First-principles data

formula & symmetry & theory & result & measured \\
\hline
YSc2MgCu4 & R-3m & r²SCAN & energy above the convex hull 52 meV atom⁻¹; cohesive energy (E_coh) 3.87 eV per atom; total density of states (TDOS) at EF 0.60 per eV per atom; bare Sommerfeld coefficient 11.36 mJ/(mol K²); ρ_calc 5.38 g/cc & - \\
LaPt5Ga2 & Immm & r²SCAN & energy above the convex hull 59 meV atom⁻¹; cohesive energy (E_coh) 5.61 eV per atom; total density of states (TDOS) at EF 0.43 per eV per atom; bare Sommerfeld coefficient 8.00 mJ/(mol K²); ρ_calc 14.7 g/cc; formation energy with SOC -0.820 eV per atom & - \\
Mo2Co3Rh3 & Pm & r²SCAN & energy above the convex hull 67 meV atom⁻¹; cohesive energy (E_coh) 5.30 eV per atom; total density of states (TDOS) at EF 0.61 per eV per atom; bare Sommerfeld coefficient 11.44 mJ/(mol K²); ρ_calc 10.84 g/cc & - \\
Sr3Au4Si4 & Immm & r²SCAN & energy above the convex hull 21 meV atom⁻¹; cohesive energy (E_coh) 4.06 eV per atom; total density of states (TDOS) at EF 0.43 per eV per atom; bare Sommerfeld coefficient 11.0 mJ/(mol K²); ρ_calc 7.89 g/cc; formation energy with SOC -0.654 eV per atom & - \\
Pd7S4 & P21212 & r²SCAN & energy above the convex hull 27 meV atom⁻¹; cohesive energy (E_coh) 4.02 eV per atom; total density of states (TDOS) at EF 0.42 per eV per atom; bare Sommerfeld coefficient 10.9 mJ/(mol K²); ρ_calc 8.17 g/cc & - \\
TiW5 & Cmmm & r²SCAN & energy above the convex hull 34 meV atom⁻¹; cohesive energy (E_coh) 7.46 eV per atom; total density of states (TDOS) at EF 0.50 per eV per atom; bare Sommerfeld coefficient 7.14 mJ/(mol K²); ρ_calc 16.91 g/cc; formation energy with SOC -0.034 eV per atom & - \\
LuCoGa5 & P4/mmm & r²SCAN & energy above the convex hull 0.0 meV atom⁻¹; cohesive energy (E_coh) 3.75 eV per atom; total density of states (TDOS) at EF 0.25 per eV per atom; bare Sommerfeld coefficient 4.20 mJ/(mol K²); ρ_calc 8.45 g/cc & Sommerfeld coefficient 5.999 mJ/(mol K²) (roughly, on a single crystal) \\
Ti3VNi2 & Pmma & r²SCAN & energy above the convex hull 30 meV atom⁻¹; cohesive energy (E_coh) 4.92 eV per atom; total density of states (TDOS) at EF 0.86 per eV per atom; bare Sommerfeld coefficient 12.18 mJ/(mol K²); ρ_calc 6.14 g/cc & - \\